DFT results

| Formula | Space group | experiment | Theory | Volume per atom [A^3/atom] |
|---|---|---|---|---|
| monoclinic KS2Sc | No. 5 | KS2Sc (R-3m): volume = 22.76 Å³/atom (292 K, diffraction) | DFT (PBEsol) | 34.4 |
| Li2CrOCl5 | Cm | - | DFT (PBEsol) | 21.8 |